Calculated properties

Q: What does r2SCAN meta-GGA give for 1T'''-MoS2 (space group P31m)?
A: The electronic permittivity is 16.55.
Measurements on MoS2 (2H, P63/mmc) find an electronic permittivity of 15.2 (in the basal plane, infrared reflectivity).

Task: estimate the r2SCAN+rVV10 result for Tl4InBrCl4 (space group R-3m).
Answer: static dielectric constant 84.7

Q: What does r2SCAN+rVV10 give for CsV3SnSb4 (space group P6/mmm)?
A: The density is 6.12 g/cm³, the cohesive energy is 3.70 eV/atom and the states at Fermi level is 0.36 per eV per atom.

Task: estimate the r2SCAN meta-GGA result for NaYSe2 (space group R-3m).
Answer: energy to give off solid Se 3.97 eV per atom and mass that the first step gives off as Se 29.3 %

Q: What does AM05 give for Li (space group Fm-3m)?
A: The density of states within about 0.2 eV of the Fermi level is 0.495 states/eV per atom, the mean Fermi velocity is 7.980 10⁵ m/s, the Drude plasma energy (mean over directions) is 6.667 eV and the resistivity times mean free path, ρλ (mean over directions) is 9.367 10⁻¹⁶ Ω m².
Experiment gives Li (Im-3m) a plasma energy of 6.4 eV (by fitting optical data).

Task: estimate the HSE06 hybrid DFT result for dysprosium oxide telluride (space group C2/c).
Answer: formation energy -3.15 eV per atom

Q: What does r2SCAN meta-GGA give for Pb3Ga4O6(PO4)2 (space group P321)?
A: The density is 6.45 g/cm³, the energy above competing phases is 42 meV/atom and the cohesive energy is 4.92 eV/atom.

Q: What does r2SCAN meta-GGA give for Co2Ga3 (space group P-3m1)?
A: The volume is 13.5 Å³ per atom.

Q: What does DFT (PBEsol) give for Ba2ClF3 (space group P4/nmm)?
A: The density is 4.86 g/cm³.

Task: estimate the r2SCAN+rVV10 with independent particles and r2SCAN+rVV10's gap, where absorption reaches 1 per μm result for Na4SrSb2 (space group R-3m) (remark: by direct transitions alone, 0.14 eV above the indirect gap).
Answer: photon energy at which absorption reaches 1 per μm 1.44 eV

Q: What does r2SCAN meta-GGA give for zinc-blende GaP (space group F-43m)?
A: The volume is 20.3 Å³ per atom.
Experiment gives it a volume of 20.24 Å³/atom (diffraction).

Q: What does PBE+D3(BJ) give for a 2D sheet of BiSbS3 (space group Cm) (1-layer slab)?
A: The cleavage energy is 0.34 J/m².

Q: What does r2SCAN meta-GGA give for KSCN (space group Cm)?
A: The energy above competing phases is 66 meV/atom.

Task: estimate the HSE06 hybrid DFT result for RbTl3SnTe4 (space group P-43n).
Answer: theoretical least direct gap 1.34 eV

Task: estimate the PBEsol+DMFT at 600 K result for Sr2CrO3 (space group Immm) (double counting: following, kelvin: 600).
Answer: magnetic ions' share of the states at the poorer edge of the gap by DMFT, taken as 0 if there is no gap or a wide band sets it 58 %

Q: What does r2SCAN meta-GGA give for Y2MgZn2 (space group P4/mbm)?
A: The formation energy is -0.34 eV per atom.

Q: What does PET-OMat-S (machine-learned potential) give for PbSi5N8 (space group I-4)?
A: The lowest optical phonon at the zone centre (negative if imaginary) is 126.0 cm⁻¹.

Task: estimate the PBE+D3(BJ) result for a 2D sheet of Bi4SSe3Te2 (space group C2/m) (1-layer slab).
Answer: cleavage energy 0.40 J/m²

Task: estimate the r2SCAN meta-GGA result for Ti2GaC MAX phase.
Answer: resistivity at 300 K of a square wire 8 nm wide in r2SCAN 19.3 μΩ cm

Task: estimate the DD-r2SCANH with spin-orbit coupling result for 2H beta-gallium monoselenide.
Answer: theoretical band gap 2.23 eV
As measured, it has a band gap of 2.01 eV (295 K, photoluminescence peak).

Task: estimate the r2SCAN meta-GGA result for HgInF4 (space group P-1).
Answer: volume 17.8 Å³ per atom

Q: What does r2SCAN meta-GGA give for Na10Hg2S7 (space group C2)?
A: The density is 3.05 g/cm³, the energy above competing phases is 41 meV/atom and the cohesive energy is 2.76 eV/atom.

Q: What does VASP (PBEsol with hybrid band edges) give for GaSb with Zn impurities at 10^19 cm⁻³, grown at 700 °C under conditions corresponding to 0 on a scale from anion-poor (0) to anion-rich (1) (remark: in holes, at the solubility limit)?
A: The log10 of the doping limit per cm³ is 20.13.

Q: What does r2SCAN+U give for NiSbO3F (space group Cc)?
A: The formation energy is -1.73 eV per atom.

Task: estimate the r2SCAN, of the electrons alone result for Ba2SrI6 (space group I4/mmm).
Answer: birefringence 0.003 and refractive index 1.903

Q: What does r2SCAN+rVV10 give for SrCaSe2 (space group R-3m)?
A: The formation energy is -2.35 eV per atom.

Task: estimate the VASP (PBE+U) result for the Ba defect in Ga24In12N36 (layer thickness 10 nm).
Answer: level above the valence edge 0.9872 eV, barrier to electron capture 0.228 eV, log10 of the SRH lifetime -7.19 s and log10 of the internal quantum efficiency at 10 A/cm² 1.50 %

Task: estimate the r2SCAN meta-GGA result for ScRu2 (space group Fd-3m) (remark: the magnetic order is undecided).
Answer: largest atomic moment 0.20 μB, magnetisation 0.07 T, size of the spin polarisation at Fermi level 39 % and lead of parallel spins over the best other order 3 meV per magnetic atom

Task: estimate the HSE06 hybrid DFT result for BST 50/50 (space group R3m).
Answer: theoretical least direct gap 3.73 eV
Measurements on BaSrTi2O6 (alloy, Pm-3m) find a smallest direct gap of 3.96 eV (film, optical transmittance).

Task: estimate the r2SCAN meta-GGA result for strontium tetrafluoroberyllate (space group P21/c).
Answer: volume 12.3 Å³ per atom

Q: What does DFT (PBEsol) give for ScAlN2 (space group R3m)?
A: The bulk modulus is 166 GPa.

Q: What does r2SCAN meta-GGA give for InPb (space group I41/amd)?
A: The formation energy is 0.02 eV per atom.
As measured, InPb (alloy, Fm-3m) has a formation enthalpy of 2.594 kJ/mol (315 K, liquid tin solution calorimetry).